Ca4N2HI in R-3m
functional: hybrid DFT (HSE06)
calculated E_gap: 3.05 eV

strontium tin oxide Sr3Sn2O7 in Cmcm, No. 63
functional: r2SCAN shifted to the HSE06 gap
static index of refraction (electronic only): 1.88
high-frequency dielectric constant: 3.53
refractive index n (λ = 589 nm): 1.91
long-wavelength birefringence: 0.022
birefringence Δn at 589 nm: 0.023
Abbe number: 38

AgAlO2 in Pna21, (110) surface, ending in AlO over O and, on the other side, ending in Ag over Ag and O
functional: DFT (r2SCAN)
mean surface excess energy per unit area: 1.14 J/m2
occupied surface-state energy relative to the VBM: 0.52 eV
average tensile surface stress (τ_11 + τ_22)/2: -0.6 N/m

BaRuTeO6 in P312
functional: r2SCAN and HSE06
remark: signs depend on the cell's orientation
piezoelectric tensor component e14: -0.04 C m⁻²
piezoelectric tensor component e22: -0.17 C m⁻²

cesium titanium chloride Cs3Ti2Cl9 in P63/mmc, No. 194
functional: r2SCAN+U+rVV10
average volume per atom: 28.8 Å^3/atom
expt.: volume = 29.85 Å³/atom (diffraction)

chalcopyrite ZnSiAs2, at 3 gigapascals
functional: vdW-DF-cx
average volume per atom: 21.3 Å^3/atom

V6W5Mo in Immm
functional: DFT (r2SCAN)
interband ε_2 at 3 eV: 21
interband ε_2 at 5 eV: 21

La2ZnAl3 intermetallic in P63/mmc, No. 194
functional: DFT (r2SCAN)
nearest-neighbour bond length d(Zn–Al): 2.84 angstrom
La–La nearest-neighbor distance: 3.10 angstrom